Calculated properties

Task: estimate the r2SCAN+rVV10 result for K₅Te₃ (I4/m).
Answer: S_vib at 50 K 74.4 J/(mol K), S_vib at 100 K 176.0 J/(mol K), S_vib at 200 K 303.2 J/(mol K), S_vib at 298 K 380.0 J/(mol K), S_vib at 600 K 518.4 J/(mol K) and S_vib at 1000 K 620.0 J/(mol K)

Q: What does r²SCAN give for MoSi2-type Ti₂Zn (I4/mmm)?
A: The ΔE_hull is 0.0 meV/atom, the E_coh per atom is 3.79 eV atom⁻¹, the N(EF) is 0.90 per eV per atom, the bare Sommerfeld coefficient is 6.36 mJ/(mol K²) and the mass density is 5.55 g cm⁻³.

Q: What does r²SCAN give for La₂Pd₄In₃ (Cmce)?
A: The ΔE_hull is 34 meV/atom, the E_coh per atom is 4.29 eV atom⁻¹, the N(EF) is 0.63 per eV per atom, the bare Sommerfeld coefficient is 13.41 mJ/(mol K²) and the mass density is 8.92 g cm⁻³.

Q: What does r²SCAN give for IrPt (P4/nmm)?
A: The lowest Γ-point phonon frequency excluding acoustic modes (imaginary reported as negative) is 85.40 cm⁻¹, the average linear thermal expansion coefficient at 300 K is 7.456 ppm/°C, the average Grüneisen parameter at 300 K is 2.529, the Cp (300 K) is 50.46 J/(mol K) and the entropy at 298.15 K is 76.64 J/(mol K).

Q: What does r2SCAN+rVV10 give for Ni₂Te₃ (R3̄m)?
A: The ΔE_hull is 82 meV/atom, the E_coh per atom is 3.62 eV atom⁻¹, the N(EF) is 0.68 per eV per atom, the bare Sommerfeld coefficient is 8.05 mJ/(mol K²), the mass density is 7.94 g cm⁻³ and the formation energy E_f calculated with spin–orbit coupling (SOC) is -0.150 eV atom⁻¹.
Experimentally, NiTe1.5 (alloy) has a density of 7.87 g/cm³ (powder, X-ray density).

Q: What does r²SCAN give for Ba5Sr2Ag (Pbam)?
A: The ΔE_hull is 51 meV/atom, the E_coh per atom is 2.12 eV atom⁻¹, the N(EF) is 0.86 per eV per atom, the bare Sommerfeld coefficient is 16.32 mJ/(mol K²) and the mass density is 3.60 g cm⁻³.

Task: estimate the r²SCAN result for MnPd₃Pt (Cmcm).
Answer: ΔE_hull 91 meV/atom, E_coh per atom 4.49 eV atom⁻¹, N(EF) 0.92 per eV per atom, bare Sommerfeld coefficient 10.90 mJ/(mol K²), mass density 12.56 g cm⁻³ and formation energy E_f calculated with spin–orbit coupling (SOC) -0.248 eV atom⁻¹

Q: What does PBEsol+DMFT give for Zr2VC3 (P4/mmm) (on the lattice of Ta2VC3)?
A: The γ is 6.108 mJ/(mol K²).

Task: estimate the r2SCAN+U result for CaCoFeF6 (P42nm).
Answer: constant-volume heat capacity (Cv, 50 K) 37.8 J/(mol K), constant-volume heat capacity (Cv, 100 K) 97.2 J/(mol K), constant-volume heat capacity (Cv, 200 K) 167.4 J/(mol K), constant-volume heat capacity (Cv, 298 K) 194.4 J/(mol K), constant-volume heat capacity (Cv, 600 K) 216.0 J/(mol K) and constant-volume heat capacity (Cv, 1000 K) 221.4 J/(mol K)

Task: estimate the PBEsol+DMFT result for VRe (Pm-3m).
Answer: γ 2.826 mJ/(mol K²)

Task: estimate the r2SCAN+rVV10 result for Mg₂CdZn₂Se₅ (Imm2).
Answer: constant-volume heat capacity (Cv, 50 K) 84 J/(mol K), constant-volume heat capacity (Cv, 100 K) 159 J/(mol K), constant-volume heat capacity (Cv, 200 K) 218 J/(mol K), constant-volume heat capacity (Cv, 298 K) 234 J/(mol K), constant-volume heat capacity (Cv, 600 K) 245 J/(mol K) and constant-volume heat capacity (Cv, 1000 K) 248 J/(mol K)

Q: What does r²SCAN give for SrMgCu₂Si₂ (P3̄m1)?
A: The ΔE_hull is 86 meV/atom, the E_coh per atom is 3.75 eV atom⁻¹, the N(EF) is 0.39 per eV per atom, the bare Sommerfeld coefficient is 5.52 mJ/(mol K²) and the mass density is 4.48 g cm⁻³.

Q: What does r²SCAN give for PdBi (P2₁/c)?
A: The ΔE_hull is 37 meV/atom, the E_coh per atom is 3.45 eV atom⁻¹, the N(EF) is 0.44 per eV per atom, the bare Sommerfeld coefficient is 2.08 mJ/(mol K²), the mass density is 12.23 g cm⁻³ and the formation energy E_f calculated with spin–orbit coupling (SOC) is -0.194 eV atom⁻¹.
As measured, PdBi (P21) has a Sommerfeld coefficient of 4.42 mJ/(mol K²) (below 5 K, from the heat capacity, on a single crystal). As measured, PdBi (sobolevskite, P63/mmc) has a density of 11.88 g/cm³ (X-ray density).

Q: What does r2SCAN+U give for Ca₃LaTi₄O₁₂ (Pm)?
A: The ΔE_hull is 0.0 meV/atom, the N(EF) is 0.15 per eV per atom, the bare Sommerfeld coefficient is 7.2 mJ/(mol K²) and the mass density is 4.64 g cm⁻³.

Task: estimate the r²SCAN result for La₂CuSiN (P2₁/m).
Answer: ΔE_hull 92 meV/atom, E_coh per atom 5.16 eV atom⁻¹, N(EF) 0.37 per eV per atom, bare Sommerfeld coefficient 4.30 mJ/(mol K²) and mass density 6.04 g cm⁻³

Q: What does r²SCAN give for Y₆Ni₂Zn (Immm)?
A: The ΔE_hull is 3 meV/atom, the E_coh per atom is 4.21 eV atom⁻¹, the N(EF) is 0.88 per eV per atom, the bare Sommerfeld coefficient is 18.63 mJ/(mol K²) and the mass density is 5.34 g cm⁻³.